cubic Sr2CuFeO6 (space group Fm-3m, #225) by r²SCAN+U -> volume 11 Å³ per atom
rhombohedral C12H24INaO6 (space group R-3, #148) by r²SCAN+rVV10 -> volume 9 Å³ per atom [lab value: volume = 9.59 Å³/atom (293 K, diffraction)]
Zr6RhCu5 (space group Cmmm) by r²SCAN -> volume 17 Å³ per atom
orthorhombic ZnGeO3 (space group Amm2, #38) by PET-OMAD-S (machine-learned potential) -> volume 14 Å³ per atom
CaCuTeF (space group P4/nmm), +1.5% biaxial strain in the (001) plane by PBEsol -> volume 18 Å³ per atom
trigonal LaSbSiO6 (space group P312, #149) by r²SCAN -> volume 13 Å³ per atom
orthorhombic Ga2BN3 (space group Imm2, #44), external pressure of 7.5 GPa by PBEsol -> volume 9 Å³ per atom
trigonal Cs2LiRhCl6 (space group P-3m1, #164) by optB88-vdW -> volume 27 Å³ per atom